Computed values

Task: estimate the r2SCAN result for Pb substituting for Al (site 2 of 3) in triclinic Ga2Al3AsSb4 (P1) (1/12 substitution).
Answer: a-axis length 4.321 Å, b-axis lattice constant 6.092 Å, c-axis length 11.43 Å, average bond length at the dopant site (4 nearest neighbors) 2.886 Å and relative change in mean atomic volume 2.074 %

Q: What does r2SCAN give for rhombohedral Y6BiO12 (R-3) (uniaxial strain ε = -1.6% along [0001])?
A: The a-axis length is 9.953 Å, the c-axis length is 9.192 Å, the crystallographic density D_x is 5.903 g/cc, the mean nearest-neighbor separation is 2.176 Å, the shortest Bi–neighbor distance in the first coordination shell is 2.102 Å and the longest Bi–X distance (X = first-shell neighbor) is 2.102 Å.

Q: What does PBEsol give for MnFePd2Ni4 (P4/mmm) (-0.5% biaxial strain in the (001) plane)?
A: The a-axis length is 3.623 Å, the c-axis length is 7.249 Å, the crystallographic density D_x is 9.744 g/cc, the mean nearest-neighbor separation is 2.547 Å, the shortest Ni–neighbor distance in the first coordination shell is 2.542 Å and the longest Ni–X distance (X = first-shell neighbor) is 2.583 Å.

Task: estimate the r2SCAN result for trigonal CdZn5Te6 (P3m1).
Answer: a-axis length 4.369 Å and c-axis length 21.50 Å

Task: estimate the r2SCAN+rVV10 result for 2H-tungsten ditelluride ((0001) in-plane biaxial strain of +1.6%).
Answer: a-axis length 3.596 Å, c-axis length 14.10 Å, crystallographic density D_x 9.235 g/cc, mean nearest-neighbor separation 2.733 Å, shortest W–neighbor distance in the first coordination shell 2.733 Å and longest W–X distance (X = first-shell neighbor) 2.733 Å
Measurements on unstrained WTe2 (Pmn21) find a density of 9.43 g/cm³.

Task: estimate the r2SCAN+D4 result for trigonal RbAg2SbS4 (P3_221).
Answer: a-axis length 6.632 Å and c-axis length 16.660 Å
Measurements on it find a = 6.63, c = 16.7 Å (crystal structure determination).

Q: What does PBEsol give for rhombohedral LaY2LuO6 (R3)?
A: The a-axis length is 5.830 Å and the c-axis length is 14.91 Å.

Task: estimate the r2SCAN result for monoclinic Zr7TaC4N4 (Pm).
Answer: a-axis length 7.797 Å, b-axis lattice constant 3.214 Å, c-axis length 7.864 Å and lattice angle β of the conventional cell 90.52 °

Q: What does rev-vdW-DF2 give for covellite copper(II) sulfide?
A: The a-axis length is 3.789 Å and the c-axis length is 16.405 Å.
Experimentally, it has a = 3.79, c = 16.38 Å (covellite type (B18)).

Task: estimate the r2SCAN+D3(BJ) result for monoclinic C10H8Br2Fe (P2_1) (pressurized to 2 GPa).
Answer: a-axis length 5.924 Å, b-axis lattice constant 9.682 Å, c-axis length 7.524 Å, crystallographic density D_x 2.678 g/cc, mean nearest-neighbor separation 1.230 Å and shortest Br–neighbor distance in the first coordination shell 1.873 Å
Measurements on C10H8Br2Fe (P21) find a = 6.229, b = 10.024, c = 7.835 Å (single crystal, 100 K, single-crystal X-ray diffraction, on the paper's own axes).

Q: What does r2SCAN give for tetragonal Cs2Ba2AsSb (P4mm)?
A: The a-axis length is 5.852 Å, the c-axis length is 8.674 Å, the crystallographic density D_x is 4.121 g/cc, the mean nearest-neighbor separation is 3.462 Å and the average bond length from Ba to its 4 closest atoms is 3.389 Å.

Q: What does r2SCAN give for Ca substituting for Sr in tetragonal SrPtAs (I4_1md) (1/10 substitution)?
A: The a-axis length is 4.298 Å, the c-axis length is 14.94 Å, the average bond length at the dopant site (12 nearest neighbors) is 3.249 Å and the relative change in mean atomic volume is -0.822 %.

Q: What does r2SCAN give for CaNi2In2 (C2/m)?
A: The a-axis length is 10.26 Å, the b-axis lattice constant is 4.020 Å, the c-axis length is 5.002 Å, the crystallographic density D_x is 6.415 g/cc, the mean nearest-neighbor separation is 2.587 Å and the lattice angle β of the conventional cell is 103.7 °.

Q: What does r2SCAN give for trigonal In3Ga3P5As (P3m1) (uniaxial strain ε = -1% along [1-100])?
A: The a-axis length is 4.013 Å, the c-axis length is 19.89 Å, the crystallographic density D_x is 4.661 g/cc, the mean nearest-neighbor separation is 2.421 Å, the shortest P–neighbor distance in the first coordination shell is 2.351 Å and the longest P–X distance (X = first-shell neighbor) is 2.555 Å.

Task: estimate the r2SCAN result for M'-lutetium tantalate.
Answer: a-axis length 5.054 Å, b-axis lattice constant 5.426 Å, c-axis length 5.232 Å, crystallographic density D_x 9.772 g/cc, mean nearest-neighbor separation 1.965 Å and lattice angle β of the conventional cell 96.05 °
When it is measured, a = 5.237, b = 5.424, c = 5.058 Å (M'-type fergusonite, P2/a, ceramic, P2/a setting, powder XRD, on the paper's own axes). When LuTaO4 (phase not stated) is measured, the density is 9.75 g/cm³.

Q: What does BEEF-vdW give for Laves phase CsBi2 (Fd-3m)?
A: The a-axis length is 9.951 Å.
When it is measured, a = 9.76 Å (C15 Cu2Mg type).

Task: estimate the r2SCAN result for Cu substituting for Pt (next to 2 Ga, 8 Pt and 2 Y) in tetragonal YPt6Ga (P4/mmm) (1/24 substitution).
Answer: a-axis length 4.034 Å, c-axis length 7.873 Å, average bond length at the dopant site (12 nearest neighbors) 2.783 Å and relative change in mean atomic volume -0.428 %

Q: What does HSE06+D3 give for orthorhombic silicon diselenide (SiSe2) (Ibam) (pressurized to 2 GPa)?
A: The a-axis length is 5.630 Å, the c-axis length is 5.765 Å, the crystallographic density D_x is 4.008 g/cc, the mean nearest-neighbor separation is 2.265 Å, the shortest Si–neighbor distance in the first coordination shell is 2.265 Å and the longest Si–X distance (X = first-shell neighbor) is 2.265 Å.
Measurements on SiSe2 (Ibam) find a = 6.003 Å (quoted from Pearson's Handbook, on the paper's own axes). Measurements on SiSe2 (Ibam) at ambient pressure find a density of 3.65 g/cm³.

Task: estimate the HSE06 result for orthorhombic K4Li2AlGaP4 (I222) ((001) in-plane biaxial strain of +1.5%).
Answer: a-axis length 6.219 Å, b-axis lattice constant 6.221 Å, c-axis length 14.60 Å, crystallographic density D_x 2.299 g/cc, mean nearest-neighbor separation 2.751 Å and shortest Ga–neighbor distance in the first coordination shell 2.446 Å

Task: estimate the r2SCAN result for SrZnCdF6 (P312) (+2% biaxial strain in the (0001) plane).
Answer: a-axis length 5.673 Å, c-axis length 4.988 Å, crystallographic density D_x 4.531 g/cc, mean nearest-neighbor separation 2.113 Å, shortest F–neighbor distance in the first coordination shell 2.047 Å and longest F–X distance (X = first-shell neighbor) 2.450 Å

Q: What does r2SCAN+D3(BJ) give for Al substituting for Ga (site 1 of 2) in rhombohedral InGaSe2 (R3m) (1/8 substitution)?
A: The a-axis length is 3.885 Å, the c-axis length is 49.49 Å, the average bond length at the dopant site (4 nearest neighbors) is 2.461 Å and the relative change in mean atomic volume is 0.041 %.

Q: What does vdW-DF-cx give for tetragonal barium tungstate?
A: The a-axis length is 5.615 Å and the c-axis length is 12.618 Å.
In the lab, it shows a = 5.64, c = 12.7 Å (tetragonal).

Q: What does r2SCAN give for S substituting for O (next to 4 Ca) in tetragonal Ca2Ru2O7 (I4_1/amd) (1/28 substitution)?
A: The a-axis length is 7.244 Å, the c-axis length is 10.31 Å, the average bond length at the dopant site (4 nearest neighbors) is 2.501 Å and the relative change in mean atomic volume is 3.127 %.

Task: estimate the r2SCAN result for hexagonal Zr3Ti3GaSb2 (P-62m).
Answer: a-axis length 7.258 Å, c-axis length 3.934 Å, crystallographic density D_x 6.759 g/cc, mean nearest-neighbor separation 2.751 Å and average bond length from Sb to its 9 closest atoms 2.930 Å